First-principles data

Task: estimate the PBEsol with the coupling to phonons result for Ti₃AlC₂ MAX phase.
Answer: Sommerfeld coefficient γ 5.32 mJ/(mol K²)
In experiments on it, the Sommerfeld coefficient is 4.5 mJ/(mol K²) (MAX phase, low-temperature heat capacity).

Task: estimate the PBEsol with the coupling to phonons result for LuAuGe (P6₃mc, No. 186).
Answer: Sommerfeld coefficient γ 1.16 mJ/(mol K²)
Experiment gives it a Sommerfeld coefficient of 0.741 mJ/(mol K²) (from the low-temperature heat capacity, on a single crystal).

Task: estimate the PBEsol with the coupling to phonons result for OsO₂ (Pa3̄, No. 205).
Answer: Sommerfeld coefficient γ 4.75 mJ/(mol K²)
As measured, OsO2 (P42/mnm) has a Sommerfeld coefficient of 6.09 mJ/(mol K²) (roughly, from the heat capacity).

Q: What does PBEsol with the coupling to phonons give for ScPd (Pm3̄m, No. 221)?
A: The Sommerfeld coefficient γ is 4.41 mJ/(mol K²).
In the lab, it shows a Sommerfeld coefficient of 3.68 mJ/(mol K²) (CsCl type).

Q: What does PBEsol with the coupling to phonons give for SrAlSi (P63/mmc)?
A: The Sommerfeld coefficient γ is 4.98 mJ/(mol K²).
Experimentally, SrAlSi (phase not stated) has a Sommerfeld coefficient of 5.4 mJ/(mol K²).

Q: What does PBEsol with the coupling to phonons give for SrPt₃P (P4mm, No. 99)?
A: The Sommerfeld coefficient γ is 15.80 mJ/(mol K²).
When SrPt3P (P4/nmm) is measured, the Sommerfeld coefficient is 12.7 mJ/(mol K²) (polycrystal, specific heat).

Q: What does PBEsol with the coupling to phonons give for A15 Nb₃Sn (Pm3̄n, No. 223)?
A: The Sommerfeld coefficient γ is 39.00 mJ/(mol K²).
In experiments on Nb3Sn (Pm-3n), the Sommerfeld coefficient is 54 mJ/(mol K²) (sintered powder, in 52 kG field, extrapolated to 0 K).

Task: estimate the PBEsol with the coupling to phonons result for LiRhGa2 (Fm-3m).
Answer: Sommerfeld coefficient γ 6.08 mJ/(mol K²)
Experiment gives it a Sommerfeld coefficient of 4.72 mJ/(mol K²).

Task: estimate the PBEsol with the coupling to phonons result for D03 LaMg₃.
Answer: Sommerfeld coefficient γ 6.45 mJ/(mol K²)
When it is measured, the Sommerfeld coefficient is 3.7 mJ/(mol K²) (specific heat).

Q: What does PBEsol with the coupling to phonons give for cubic Laves phase LuAl₂?
A: The Sommerfeld coefficient γ is 6.11 mJ/(mol K²).
Experiment gives it a Sommerfeld coefficient of 5.61 mJ/(mol K²).

Q: What does PBEsol with the coupling to phonons give for LaRu₂P₂ (I4/mmm, No. 139)?
A: The Sommerfeld coefficient γ is 9.27 mJ/(mol K²).
Measurements on it find a Sommerfeld coefficient of 11.5 mJ/(mol K²) (by heat capacity, on single crystals).

Task: estimate the PBEsol with the coupling to phonons result for SrPd₂As₂ (I4/mmm, No. 139).
Answer: Sommerfeld coefficient γ 7.36 mJ/(mol K²)
When it is measured, the Sommerfeld coefficient is 6.45 mJ/(mol K²) (at low temperatures, from the normal-state heat capacity, on a single crystal).

Task: estimate the PBEsol with the coupling to phonons result for PdBi₂ (Pa3̄, No. 205).
Answer: Sommerfeld coefficient γ 3.87 mJ/(mol K²)
Measurements on PdBi2 (I4/mmm) find a Sommerfeld coefficient of 7.38 mJ/(mol K²) (at a low temperature, by relaxation calorimetry, on a single crystal).

Task: estimate the PBEsol with the coupling to phonons result for CaGaSi (P6̄m2, No. 187).
Answer: Sommerfeld coefficient γ 5.24 mJ/(mol K²)
In experiments on CaGaSi (phase not stated), the Sommerfeld coefficient is 3.9 mJ/(mol K²).

Task: estimate the PBEsol with the coupling to phonons result for TiN (P6₃/mmc, No. 194).
Answer: Sommerfeld coefficient γ 2.83 mJ/(mol K²)
As measured, TiN (Fm-3m) has a Sommerfeld coefficient of 2.5 mJ/(mol K²) (low-temperature specific heat).

Task: estimate the PBEsol with the coupling to phonons result for LaRhSi3 (I4mm).
Answer: Sommerfeld coefficient γ 6.51 mJ/(mol K²)
In the lab, it shows a Sommerfeld coefficient of 6.05 mJ/(mol K²) (BaNiSn3 type, heat capacity).